When EuI2 (Pbca) (at 300 K) is calculated with r²SCAN+rVV10, the κL is 0.66 W m-1 K-1, the lattice contribution to thermal conductivity in the isotopically pure limit is 0.66 W m-1 K-1, the lattice thermal conductivity including grain-boundary scattering (100 nm grains) is 0.56 W m-1 K-1, the phononic thermal diffusivity is 0.64 mm²/s, the ρc_v is 1.03 MJ/(m³ K) and the heat-capacity-weighted relative anharmonic linewidth (% of phonon frequency) is 3.4. We ran r²SCAN on GaAu3Si (Cmcm, #63) and found that its 5d-projected electron count per Au site in the occupied bands is 9.6, its band center ε_5d − EF of occupied Au states is -4.58 eV, its 4s-projected electron count per Ga site in the occupied bands is 1.4, its band center ε_4s − EF of occupied Ga states is -6.09 eV, its 4p-projected electron count per Ga site in the occupied bands is 2.0 and its band center ε_4p − EF of occupied Ga states is -3.76 eV. We ran r²SCAN on Al2Y6N (Fm-3m, #225) and found that its rigidity modulus is 45 GPa and its elastic modulus (E) is 109 GPa. When ZrSc5Y2 (Pbam, #55) is calculated with r²SCAN, the unscreened plasma frequency is 1.87 eV, the Fermi-surface rms average of vF is 1.74 ×10⁵ m/s, the product of resistivity and mean free path is 26.5 ×10⁻¹⁶ Ω m², the ħω_p,min is 1.54 eV, the Drude plasma energy (maximum over directions) is 2.25 eV and the resistivity × MFP along the best axis is 18.5 ×10⁻¹⁶ Ω m². We ran r²SCAN on InCu4Hf (F-43m, #216) and found that its real part of the relative permittivity at 633 nm is -17 and its ε2 at 633 nm is 40. We ran PBEsol+DMFT on CuNi2 (P-3m1, #164) (+1.5% (0001) biaxial strain) and found that its largest local d moment surviving at long times in the paramagnet is 0.297 Bohr magnetons, its maximum short-time (τ = 0) d-shell moment is 1.021 Bohr magnetons and its quasi-particle mass in units of the bare band mass is 2.223. We ran r²SCAN on InCu2Zr2 (P4/mbm, #127) and found that its DOS(EF) is 0.63 per eV per atom. We ran PBEsol on a (111) slab of In2Y6N (Fm-3m, #225) (22.1 Å thick) and found that its mean density of states in a window of roughly ±0.2 eV centred on EF is 0.849 states/eV per atom. Measurements on BaCoO2 (P3121) find a Néel temperature of 335 K (by magnetic susceptibility, on a powder). When BaCoO2 (P3121) is calculated with r²SCAN, the Néel transition temperature is 266 K, the MFA critical temperature Tc is 409 K, the Curie-Weiss temperature θCW is -401 K, the magnon band width is 77 meV and the maximum magnon propagation speed is 27 km s⁻¹. When Cu2SiTe3 (Fdd2) is calculated with r²SCAN+rVV10, the energy offset between the first and second valence bands is 0.01 eV. We ran optB88-vdW on C6Br4O6Ru2 (C2/m, #12) (shear strain of +3.6% between the [100] and [010] directions) (remark: doubtful) and found that its electron band mass is 3.70 m_e. When Y2Co2Ge2C (C2/m) is calculated with r²SCAN, the worst-axis ρ0λ is 39.0 ×10⁻¹⁶ Ω m².